Crystal & Space group & System & measured & Method & Result \\
\hline
La$_2$ScAlO$_6$ & R$\bar{3}$ & - & - & r²SCAN, harmonic & ω$_{upper}$/ω$_{lower}$ of the lowest phonon gap (r2SCAN, 1 if none) 1.08; zero-point energy (ZPE) calculated with r2SCAN 63.7 meV/atom; DFT (r2SCAN) vibrational entropy at T = 298 K 203 J/(mol K) \\
Ti$_2$CuN & P6$_3$/mmc & - & - & r²SCAN, harmonic & ω$_{upper}$/ω$_{lower}$ of the lowest phonon gap (r2SCAN, 1 if none) 1.39; zero-point energy (ZPE) calculated with r2SCAN 55.9 meV/atom; DFT (r2SCAN) vibrational entropy at T = 298 K 94.0 J/(mol K) \\
MnP-type PdGe & - & element: Pd & - & r²SCAN, harmonic & ω$_{upper}$/ω$_{lower}$ of the lowest phonon gap (r2SCAN, 1 if none) 1; zero-point energy (ZPE) calculated with r2SCAN 27.1 meV/atom; DFT (r2SCAN) vibrational entropy at T = 298 K 72.4 J/(mol K); average vibrational frequency of Pd (r2SCAN) 129 cm-1; r²SCAN average force constant of palladium 118 N/m; 1D u$_{rms}$(Pd) at 0 K (r2SCAN) 0.0379 Å \\
CoSi & P21/c & - & CoSi (P213): standard entropy = 10.2 cal/(mol K) (298 K) & r²SCAN, harmonic & ω$_{upper}$/ω$_{lower}$ of the lowest phonon gap (r2SCAN, 1 if none) 1; zero-point energy (ZPE) calculated with r2SCAN 54.7 meV/atom; DFT (r2SCAN) vibrational entropy at T = 298 K 39.8 J/(mol K) \\
γ-Fe$_2$SiO$_4$ & Fd$\bar{3}$m & - & standard entropy = 140.2 J/(mol K) (298 K, PPMS relaxation calorimetry), heat capacity = 31.2 cal/(mol K) (γ, 298 K) & harmonic phonons (r²SCAN, with PBEsol+U's Born charges) & ω$_{upper}$/ω$_{lower}$ of the lowest phonon gap (r2SCAN, 1 if none) 1.03; zero-point energy (ZPE) calculated with r2SCAN 76.9 meV/atom; DFT (r2SCAN) vibrational entropy at T = 298 K 115.5 J/(mol K); harmonic phonon specific heat C$_{ph}$ at 298 K using the r2SCAN functional 125.3 J/(mol K) \\
LaTmO$_2$Te & I4mm & - & - & r²SCAN, harmonic & ω$_{upper}$/ω$_{lower}$ of the lowest phonon gap (r2SCAN, 1 if none) 1.5; zero-point energy (ZPE) calculated with r2SCAN 43.0 meV/atom; DFT (r2SCAN) vibrational entropy at T = 298 K 154.0 J/(mol K) \\
Ag2CdSiTe4 & I-4 & - & - & r²SCAN, harmonic & ω$_{upper}$/ω$_{lower}$ of the lowest phonon gap (r2SCAN, 1 if none) 2.04; zero-point energy (ZPE) calculated with r2SCAN 22.7 meV/atom; DFT (r2SCAN) vibrational entropy at T = 298 K 363.2 J/(mol K) \\
LuGeSe$_3$ & R$\bar{3}$ & - & - & r²SCAN+rVV10, harmonic & ω$_{upper}$/ω$_{lower}$ of the lowest phonon gap (r2SCAN, 1 if none) 1.13; zero-point energy (ZPE) calculated with r2SCAN 27.3 meV/atom; DFT (r2SCAN) vibrational entropy at T = 298 K 190.0 J/(mol K) \\
Sr$_2$GaSbO$_6$ & I4/m & - & - & r²SCAN, harmonic & ω$_{upper}$/ω$_{lower}$ of the lowest phonon gap (r2SCAN, 1 if none) 1.07; zero-point energy (ZPE) calculated with r2SCAN 59.5 meV/atom; DFT (r2SCAN) vibrational entropy at T = 298 K 219 J/(mol K) \\
NiMn4N5 & I4/m & - & - & r²SCAN, harmonic & ω$_{upper}$/ω$_{lower}$ of the lowest phonon gap (r2SCAN, 1 if none) 1.1; zero-point energy (ZPE) calculated with r2SCAN 60.6 meV/atom; DFT (r2SCAN) vibrational entropy at T = 298 K 184 J/(mol K); volumetric lattice heat capacity C$_V$/V at 298 K from r2SCAN harmonic phonons 3.69 MJ/(m³·K) \\
Y2HfS5 & C2/m & - & - & r²SCAN, harmonic & ω$_{upper}$/ω$_{lower}$ of the lowest phonon gap (r2SCAN, 1 if none) 1; zero-point energy (ZPE) calculated with r2SCAN 37.3 meV/atom; DFT (r2SCAN) vibrational entropy at T = 298 K 241.6 J/(mol K) \\
B20 RuSi & - & - & - & r²SCAN, harmonic & ω$_{upper}$/ω$_{lower}$ of the lowest phonon gap (r2SCAN, 1 if none) 1.04; zero-point energy (ZPE) calculated with r2SCAN 50.4 meV/atom; DFT (r2SCAN) vibrational entropy at T = 298 K 44.6 J/(mol K) \\